Calculated properties

- L10 AlMn: r2SCAN ratio of the second-greatest to the greatest of the three principal plasma energies 0.60, share of sunlight that a flat surface absorbs 44 %, transmittance of daylight through a film 10 nm thick 28 %, plasmonic quality −ε1/ε2 at 250 nm 0.00, reflectance at 250 nm 44 %, contrast of the reflectance between polarisations at 250 nm 2 points
- Ga$_{2}$In$_{2}$Se$_{3}$S (Pm, no. 6): PBEsol (remark: doubtful) mean electronic relative permittivity 9.665, long-wavelength refractive index (mean over directions) 3.109
- ZnMg$_{3}$Se$_{3}$Te (Pm, no. 6): r2SCAN density 3.861 g/cm³, mean distance to the nearest neighbour 2.542 Å, lattice constant a 6.899 Å, lattice constant b 4.260 Å, lattice constant c 7.357 Å, β of the conventional cell 90.29 °
- La7Y2 (P-62m): r2SCAN nearest neighbours (La–Y) 3.57 Å, nearest neighbours (La–La) 3.62 Å
- CuOF (C2/m, no. 12): r2SCAN (remark: doubtful) volume 11.9 Å³/atom
- InRuY$_{4}$ (F-43m, no. 216): r2SCAN mean Bader charge (Y) 1.14 e, mean Bader charge (Ru) -2.83 e, mean Bader charge (In) -1.67 e
- PdCo$_{2}$La$_{6}$ (P-31m, no. 162): r2SCAN+rVV10 volume 31.9 Å³/atom
- B2 AlCo: BLYP spin moment of Co 0.00 μB
- BiGaCdTe (R3m, no. 160): PET-OMAD-S (machine-learned potential) (remark: without LO-TO splitting) highest zone-center phonon frequency 182 cm-1
- Si$_{0.65}$Al$_{0.23}$Ba$_{0.12}$O$_{1.306}$N$_{0.306}$ glass: r2SCAN+rVV10 (remark: a learned potential made the glass) mean Born charge (Al) 2.72 e, mean Born charge (Ba) 2.65 e, mean Born charge (N) -2.05 e, mean Born charge (O) -1.79 e, mean Born charge (Si) 3.10 e
- Zn$_{3}$Cd$_{2}$S$_{4}$Se (Imm2, no. 44): DD-RSH-CAM theoretical smallest direct gap 2.825 eV
- SrZr4(AsO4)6 (R-3), at 300 K: r2SCAN cubic forces at classical thermal displacements percent of harmonic 14
- C$_{17}$H$_{21}$N (P-1, no. 2): r2SCAN+rVV10 bulk over shear modulus 2.31, longitudinal sound speed 3.71 km/s, transverse sound speed 1.94 km/s, mean sound speed 2.17 km/s, Debye temperature 321 K, minimum lattice thermal conductivity 1.0 W/(m K)
- MgPt2Zn3Si2 (P3m1): r2SCAN permittivity at 633 nm (ε1) 7.3, permittivity at 633 nm (ε2) 15
- rhombohedral BaTiO3 (R3m), +1.5% uniaxial strain along [11-20]: BEEF-vdW volume 13.6 Å³/atom; vs measured: unstrained BaTiO3 (R3m): volume 12.84 Å³/atom (diffraction)
- Cd$_{2}$TeS (P-4m2, no. 115): HSE06 + spin-orbit coupling undoped Seebeck coefficient with scattering by density of states (600 K) -945 μV/K, undoped Seebeck coefficient with scattering by density of states (900 K) -653 μV/K
- Ag2HgGeTeS3 (Cm): HSE06 + spin-orbit coupling undoped conductivity over relaxation time (best conducting, 600 K) 0.0029 ×10¹⁸ per Ω m s, undoped conductivity over relaxation time (best conducting, 900 K) 0.070 ×10¹⁸ per Ω m s, undoped conductivity over relaxation time (second, 600 K) 0.0024 ×10¹⁸ per Ω m s, undoped conductivity over relaxation time (second, 900 K) 0.056 ×10¹⁸ per Ω m s, undoped conductivity over relaxation time (third, 600 K) 0.0019 ×10¹⁸ per Ω m s, undoped conductivity over relaxation time (third, 900 K) 0.045 ×10¹⁸ per Ω m s
- NiBa$_{2}$As$_{2}$ (C2/m, no. 12): r2SCAN+rVV10 reflectance (450 nm) 33 %, reflectance (550 nm) 37 %, reflectance (633 nm) 41 %, reflectance (650 nm) 42 %
- Dy$_{3}$SmTl$_{4}$S$_{8}$ (R-3m, no. 166): r2SCAN+rVV10 (remark: 4f levels left out) energy above hull 2 meV/atom, density 6.85 g/cm³, formation energy with spin-orbit coupling -1.693 eV/atom
- defect chalcopyrite HgGa2S4 (I-4), holes: HSE06 + spin-orbit coupling highest power factor over relaxation time (300 K) 25 ×10¹⁰ W/(m K² s), highest power factor over relaxation time (600 K) 53 ×10¹⁰ W/(m K² s), highest power factor over relaxation time (900 K) 65 ×10¹⁰ W/(m K² s)
- NiFr$_{2}$Cl$_{6}$ (Fm-3m, no. 225), neutral interstitial Cu, 36-atom cell: PBEsol+SOC (remark: doubtful: the moment doesn't fit the electron count, so bands are partly filled on this k-mesh) net spin moment of the cell 2.232 μB, largest spin moment on one atom 0.483 μB, largest orbital moment on one atom, in size 0.110 μB
- CaBa$_{2}$Se$_{3}$ (P-3m1, no. 164): LDA lowest optical phonon at the zone centre (negative if imaginary) 67.46 cm⁻¹
- vertical MoSeTe/ZrSSe heterostructure of monolayers: r2SCAN+rVV10 with HSE06 band edges (remark: unreliable, as it has next to no gap; this method failed a lab check: barrier for holes) hole barrier from the lower sheet into the upper -1.08 eV
- In$_{2}$Bi$_{4}$S$_{9}$ (P-3c1, no. 165): r2SCAN + spin-orbit coupling (remark: The undoped crystal's own electrons and holes change the coefficient by 10 μV/K or more up to 10¹⁸ per cm³ at 600 K and up to 10¹⁹ at 900 K, and the second set's often at heavier doping and lower temperature too. Those values hang on the gap, and on giving electrons and holes the same relaxation time. r2SCAN usually makes a gap too narrow. HSE06 gives these bands a gap of 0.86 eV) undoped Seebeck coefficient (300 K) -342 μV/K, undoped Seebeck coefficient (600 K) -163 μV/K, undoped Seebeck coefficient (900 K) -104 μV/K